DFT results

compound  symmetry  system  theory  remark  result  expt.
FePt(101)/SrGa₄O₇(100)  -  -  r²SCAN+rVV10  this method failed a lab check: work of separation  separation work 2.28 J m⁻²  -
Ca₃Cu₂Ga₉  #71  -  r2SCAN  -  stiffness matrix element C44 59.9 GPa; stiffness matrix element C55 42.4 GPa  -
scheelite-type KTcO4  I41/a  interstitial H  r²SCAN with HSE06 band edges  -  (+/0) charge transition level above the VBM 3.25 eV; (+/0) charge transition level below the CBM 1.52 eV  -
szomolnokite (FeSO₄·H₂O)  -  -  HSE06+D3  D3 may have made this false  spin moment per Fe atom 3.47 μB  -
PtAu₂Sb₆  #162  -  r²SCAN+rVV10  -  resistivity–mean free path product along the worst axis 21.6 ×10⁻¹⁶ Ω m²  -
Nb₂CuZn₂Al  #63  -  r2SCAN  -  mean E_vac for a set of vacancies 2.45 eV  -
Li2PtO3  C2/m  -  r²SCAN shifted to the HSE06 gap  -  index of refraction at 589 nm for light polarized perpendicular to the ab-plane 2.21; refractive index n_b at 589 nm 2.37; refractive index along the a axis at 589 nm 2.39  -
rock salt GaTe  -  [001]–[110] shear strain: +2.25%  PBEsol  without LO-TO splitting  maximum zone-center phonon frequency (no LO-TO splitting) 92 cm^-1  unstrained GaTe (C2/m): highest zone-centre phonon 284 cm⁻¹ (Raman scattering)
NiPd₄Pt  #10  -  r2SCAN  -  plasma energy ħω_p 5.49 eV; Fermi velocity v_F (rms) 3.84 ×10⁵ m/s; ρλ 8.06 ×10⁻¹⁶ Ω m²; lowest plasma frequency ω_p 4.93 eV; largest intraband plasma frequency 6.10 eV; ρλ along the most favorable axis 6.63 ×10⁻¹⁶ Ω m²  -
AgCl(100)/SrZnF₄(001)  -  -  r²SCAN+rVV10 with HSE06 band edges  -  valence band offset ΔE_v (positive if lower in SrZnF₄) 3.60 eV; conduction band offset ΔE_c (positive if lower in SrZnF₄) -1.70 eV  -
Cs2NaVO4  P21/m  -  r2SCAN  -  Cs-projected ⟨ω_ph⟩ 65 cm^-1; Na-projected ⟨ω_ph⟩ 200 cm^-1; V-projected ⟨ω_ph⟩ 415 cm^-1; O-projected ⟨ω_ph⟩ 383 cm^-1  -
KSrRhH₆  #216  ε_biax = +3% in the (110) plane, all other strains zero  RS-DDH  -  computed band gap E_g 5.4 eV  -
BaNi2P2  I4/mmm  +1.2% biaxial strain in the (001) plane  HSE06  -  computed band gap E_g 0.0 eV  unstrained BaNi2P2 (I4/mmm): band gap 0 eV (a metal, no gap)
PrIrGe  #62  -  r2SCAN  -  λ_dip (reflectance) 610 nm; reflectance at the dip minimum 43 %  -
CaZrP₂  #166  -  r2SCAN  -  reflectance at 450 nm 26 %; reflectance at 550 nm 43 %; reflectance at 633 nm 45 %; reflectance at 650 nm 45 %  -
NiTa₂O₆  #136  using the r2SCAN+U-optimized structure  LC-ωPBE  -  computed band gap E_g 9.8 eV  -
ZrCuSi₂  #129  Au incorporated on the Cu sublattice (Au_Cu), substituted fraction x = 1/8  optB88-vdW  doubtful: it includes the strain energy of another functional's geometry  substitution energy E_sub 0.3 eV  -
V₆AuGa  #200  -  r2SCAN  -  L* value 82; colour parameter a* -1; b* coordinate in CIELAB colour space 2; chroma in the CIE L*a*b* colour space 2  -
MnPt₆In  #225  -  r2SCAN  -  Mn spin moment magnitude (with SOC) 4.18 μB  -
FeIr₂Pt  -  slab cut parallel to the (100) plane, approximately 8 Å thick, with Mn on the outermost Fe sites  HSE06  -  E_vac − E_F 5.0 eV  -
Cs₃TlF₄  #160  -  LDA  -  cell volume per atom 24 A^3/atom  -
full-Heusler LiPd₂Ge  -  -  r2SCAN  -  electron occupation of the 4d subshell per palladium atom 9.4; centre of gravity of the occupied Pd 4d states with respect to the Fermi energy -3.49 eV; electron occupation of the 4s subshell per germanium atom 1.4; centre of gravity of the occupied Ge 4s states with respect to the Fermi energy -9.54 eV; electron occupation of the 4p subshell per germanium atom 3.0; centre of gravity of the occupied Ge 4p states with respect to the Fermi energy -4.01 eV  -
TlYSe₂  #166  T = 300 K  r²SCAN+rVV10  -  κ_lat 1.8 W/m·K; isotopically pure lattice thermal conductivity 1.8 W/m·K; phonon thermal conductivity for a grain size of 100 nm 1.3 W/m·K; lattice heat diffusivity 1.3 mm²/s; volumetric specific heat at constant volume 1.41 MJ/(m³ K); anharmonic phonon line width in % of frequency (heat-capacity-weighted average) 3.4  -
Sc₃Al₃PNO₆  #8  -  r2SCAN  -  cell volume per atom 12 A^3/atom  -